Calculated properties

AuRb4O4 [I4/m, No. 87]
functional: r2SCAN
mean atomic volume: 21.1 Å³ per atom

AuIn2 [Fm-3m], -0.8% uniaxial strain along [111]
functional: r2SCAN+SOC
mean atomic volume: 23.4 Å³ per atom
lab value: unstrained AuIn2 (Fm-3m): volume = 22.91 Å³/atom (diffraction)

Zr5ZnIn3 [P63/mcm]
functional: r2SCAN
mean atomic volume: 21.6 Å³ per atom

Al4Ti5Y [P4/mmm, No. 123]
functional: r2SCAN+D3(BJ)-ATM
mean atomic volume: 17.2 Å³ per atom

wurtzite HgTe
functional: r2SCAN
mean atomic volume: 35.6 Å³ per atom
lab value: HgTe (F-43m): volume = 33.70 Å³/atom (diffraction)

Ca6EuO17P4 [R-3m, No. 166]
functional: r2SCAN
mean atomic volume: 12.8 Å³ per atom

Sn2Ga2O5 [Ccc2, No. 37]
functional: r2SCAN+rVV10
mean atomic volume: 16.7 Å³ per atom

CuZn2As2O8 [P-1]
functional: PBEsol
mean atomic volume: 12.0 Å³ per atom
lab value: volume = 12.06 Å³/atom (diffraction)

VPtO4 [I4_1md, No. 109]
functional: r2SCAN
mean atomic volume: 10.3 Å³ per atom

CsUO11N3 [R-3c, No. 167]
functional: r2SCAN
mean atomic volume: 16.5 Å³ per atom

AlB2-type BaGa2 [P6/mmm]
functional: r2SCAN
mean atomic volume: 28.9 Å³ per atom

Pd3CaSr2Si6 [C2/m, No. 12]
functional: HSE06
mean atomic volume: 20.3 Å³ per atom

CdZnSSe [Pmm2]
functional: Stillinger-Weber (force field)
mean atomic volume: 23.6 Å³ per atom

WNbSiC3 [P3m1, No. 156], -1.6% biaxial strain in the (10-10) plane
functional: PBEsol
mean atomic volume: 12.0 Å³ per atom

Ni4MnTh [F-43m, No. 216]
functional: r2SCAN
mean atomic volume: 14.2 Å³ per atom

Y3SiN [Cmcm], -0.5% biaxial strain in the (001) plane
functional: PBEsol
mean atomic volume: 20.0 Å³ per atom

BaLa5In6 [P2/m]
functional: r2SCAN
mean atomic volume: 31.7 Å³ per atom

Fr2Mg3H8 [C2/m]
functional: r2SCAN
mean atomic volume: 17.4 Å³ per atom

Ag2ScO4 [I4_1/a, No. 88]
functional: r2SCAN
mean atomic volume: 11.6 Å³ per atom

D023 Al3Hf
functional: rev-vdW-DF2
mean atomic volume: 17.0 Å³ per atom

Rb2Ho2PaSe6 [C2/m]
functional: r2SCAN+rVV10
mean atomic volume: 32.6 Å³ per atom

ordered BeSe0.25S0.75 [I4mm, No. 107]
functional: r2SCAN+D3(BJ)
mean atomic volume: 16.5 Å³ per atom

OsI2F2 [Cmmm]
functional: r2SCAN+rVV10
mean atomic volume: 23.3 Å³ per atom

C13H17N3O [P21]
functional: r2SCAN+rVV10
mean atomic volume: 8.5 Å³ per atom

Tm2ErRb3Te6 [C2/m, No. 12]
functional: r2SCAN+rVV10
mean atomic volume: 35.9 Å³ per atom

MnB [Cmcm, No. 63], +2% biaxial strain in the (001) plane
functional: r2SCAN
remark: doubtful
mean atomic volume: 8.6 Å³ per atom
lab value: unstrained MnB (Pnma): volume = 8.58 Å³/atom (diffraction)

CaLa2Cu [R-3m]
functional: HSE06
mean atomic volume: 34.9 Å³ per atom

pyrochlore Mn2Er2O7
functional: r2SCAN+U
mean atomic volume: 10.8 Å³ per atom
lab value: volume = 10.94 Å³/atom (diffraction)

Bi3Sn3La2 [Pmmm, No. 47]
functional: r2SCAN+rVV10
mean atomic volume: 29.1 Å³ per atom

Ta2Nb2V7Ge [P3m1]
functional: r2SCAN
mean atomic volume: 15.0 Å³ per atom

ZnCa2Sr2 [I4/mmm, No. 139]
functional: r2SCAN
mean atomic volume: 39.8 Å³ per atom

Ga8Cu3Ba3 [Immm, No. 71]
functional: r2SCAN
mean atomic volume: 22.0 Å³ per atom